First-principles data

crystal, symmetry, system, theory, remark, result, measured
SmSc2O4Cl, P4/mmm, -, LDA+U+SOC, -, "largest spin moment on one atom 4.883 μB; largest orbital moment on one atom, in size 2.010 μB", -
"I-42d CuAlTe2(001) on F-43m CdSe(100), fit 2", -, -, r2SCAN+rVV10, -, work of separation 1.75 J/m²; shortest distance across 2.43 Å; interface dipole -0.19 eV, -
SrLa₂Ag₂, "Cmcm, No. 63", -, r2SCAN, -, unscreened plasma energy of free electrons 2.79 eV; least unscreened plasma energy over polarisations 1.96 eV; lowest plasmon 10.43 eV; plasmonic quality −ε1/ε2 at 633 nm 0.68; sunlight absorbed by an opaque piece 38 %; daylight through a 10 nm film 40 %, -
lammerite (Cu₃(AsO₄)₂), -, "(100) surface, outermost layer Cu, subsurface half a plane of O and O", r2SCAN, -, filled surface states above valence top 0.21 eV; tensile surface stress averaged over directions -2.0 N/m, -
(NS2)(AsF6), C2/m, -, r2SCAN+rVV10 shifted to the HSE06 gap, -, calculated onset above band gap 0.01 eV; onset of direct absorption at 10 per μm 3.37 eV; direct absorption at 589 nm 0.00 per μm; efficiency of an ideal solar cell 0.5 μm thick by direct absorption 2.1 %, -
Rh₂PdSn, "P4/mmm, No. 123", -, r2SCAN, -, unscreened plasma energy of free electrons 4.99 eV; least unscreened plasma energy over polarisations 4.65 eV; lowest plasmon 18.71 eV; plasmonic quality −ε1/ε2 at 633 nm 0.25; sunlight absorbed by an opaque piece 37 %; daylight through a 10 nm film 19 %, -
β-SnSe, Cmcm, -, HSE06@PBE, -, calculated smallest direct gap 0.676 eV, "SnSe (orthorhombic (GeS-type, Pnma)): smallest direct gap 1.07 eV (single crystal, 20 K, photoreflectance)"
ordered InP₀.₅Sb₀.₅, "P1, No. 1", "S substitutional on Sb (site 2 of 2), 1/9 substitution", r2SCAN, doubtful, substitution energy -0.37 eV, -
BaRhIrB2, I-4m2, -, r2SCAN, -, shear modulus 60.3 GPa; Young's modulus 151 GPa; Poisson ratio 0.26; density 8.55 g/cm³; hydrostatic bulk modulus 94.7 GPa; universal anisotropy index 2.4, -
YAlO₃, "Pnma, No. 62", "V(Y) migration, ion charge: 3, path: the easiest", r2SCAN on a learned potential's paths, -, migration barrier 4.12 eV, -
CsOsBr₆, "R3̄m, No. 166", 1 GPa, vdW-DF2, -, volume 36.3 Å³ per atom, -
Ca₃LaN₃, "P6₃/mmc, No. 194", -, r2SCAN, -, formation energy -1.04 eV per atom, -
Na2SrP4O12, P4/nbm, -, r2SCAN, -, bulk over shear modulus 1.59; longitudinal sound speed 6.09 km/s; transverse sound speed 3.56 km/s; mean sound speed 3.95 km/s; Debye temperature 503 K; minimum lattice thermal conductivity 1.3 W/(m K), -
MgAg5Ga, P4/mmm, -, r2SCAN, -, "electrons per atom (filled shells, Ag 4d) 9.8; band centre from the Fermi level (filled shells, Ag 4d) -5.17 eV; electrons per atom (filled shells, Ga 4s) 1.5; band centre from the Fermi level (filled shells, Ga 4s) -6.77 eV; electrons per atom (filled shells, Ga 4p) 2.8; band centre from the Fermi level (filled shells, Ga 4p) -3.15 eV", -
La3SeS2, P-3m1, -, r2SCAN+rVV10, -, states at the Fermi level per eV per atom of its element (La 5d) 0.82; states at the Fermi level per eV per atom of its element (La 4f) 0.21; states at the Fermi level per eV per atom of its element (Se 4p) 0.064; states at the Fermi level per eV per atom of its element (S 3p) 0.063, -
C13H16ClN5O3PtS, P-1, -, r2SCAN+rVV10, -, energy above hull 323 meV/atom; cohesive energy 4.66 eV/atom; density 2.24 g/cm³; formation energy with spin-orbit coupling -0.146 eV/atom, -
C₃H₂AgN₃O₃, "P2₁/c, No. 14", -, r2SCAN+rVV10, -, mean Bader basin volume (Ag) 18.7 Å³; mean Bader basin volume (C) 7.1 Å³; mean Bader basin volume (O) 14.3 Å³; mean Bader basin volume (N) 12.4 Å³; mean Bader basin volume (H) 2.3 Å³, -
Mg₆Zn₄CdSi, "Cmmm, No. 65", -, HSE06, -, volume 18.7 Å³ per atom, -
YbH₂O₂Cl, "P2₁/m, No. 11", "(010) surface, t_film = 7.0 Å", rev-vdW-DF2, 4f levels left out, surface electron affinity 3.05 eV, -
tetragonal MgGeP₂(001)/cubic CuBr(100) heterojunction, -, -, r2SCAN+rVV10 with HSE06 band edges, not checked against measurements, valence offset (film less substrate) -0.53 eV; conduction offset (film less substrate) -0.63 eV, -
cubic GaP(110)/monoclinic Sc₂Si₂O₇(110) heterojunction, -, -, r2SCAN+rVV10 with HSE06 band edges, -, valence offset (film less substrate) 3.73 eV; conduction offset (film less substrate) -0.440 eV, -
ZnAl2GeN4, I-42m, -, r2SCAN, -, highest phonon frequency 858 cm-1; highest longitudinal phonon frequency at gamma 858 cm-1; mean phonon frequency 475 cm-1; Debye temperature of the mean phonon frequency 911 K; widest phonon gap 33 cm-1; zero point energy 88.3 meV/atom, -
SnAu2F8, P-1, -, HSE06+D3(BJ), -, calculated smallest direct gap 3.021 eV, -
Rb3AuI2, I4/mmm, -, HSE06, -, volume 50.0 Å³ per atom, -
Pd₆Ag₅Ga, "Immm, No. 71", -, r2SCAN, -, field gradient Vzz (Ga) 1.60 ×10²¹ V/m²; field gradient's asymmetry (Ga) 0.12; quadrupole coupling size (Ga) 6.64 MHz; highest NQR line (Ga) 3.33 MHz, -
Rb₂GdYO₄, "P2/m, No. 10", -, "r2SCAN+U ΔSCF, scaled to measurement", -, estimated energy of Ce³⁺'s lowest 4f-5d absorption 2.27 eV, -
Sc₂HfNi₄Ge₄, "Immm, No. 71", -, r2SCAN, -, states at Fermi level with spin-orbit coupling 0.61 per eV per atom, -
Zn₀.₅₆₂₅Cd₀.₄₃₇₅Se–Zn₀.₈₁₂₅Cd₀.₁₂₅Mg₀.₀₆₂₅Se₀.₇₅Te₀.₂₅ heterointerface on Zn₀.₇₅Cd₀.₂₅Se(001), -, -, HSE06 + SOC, -, electron barrier from the first layer into the second 0.389 eV; hole barrier from the first layer into the second -0.335 eV; calculated first layer's gap 1.79 eV; calculated second layer's gap 1.84 eV, -
Ce2FeRu3, R-3m, -, r2SCAN, -, volume 17.5 Å³ per atom, -
W₂CoIr, "Pmma, No. 51", 2/2 SL, PET-OMat-S (machine-learned potential), -, formation energy -0.10 eV per atom, -
Ga₄Al₃N₇, "Cm, No. 8", "Mn substitutional on Al (site 2 of 3), 16.7% Mn substitution", HISS, -, calculated widest gap near the Fermi level 2.053 eV; calculated gap between filled and empty levels 2.053 eV; net spin moment of the cell 4 μB; largest spin moment on one atom 3.437 μB, -
K₆MgO₄, "P6₃mc, No. 186", calculated at 300 K, r2SCAN, -, frequency below which heat is carried (50%) 42 cm-1; frequency below which heat is carried (90%) 139 cm-1, -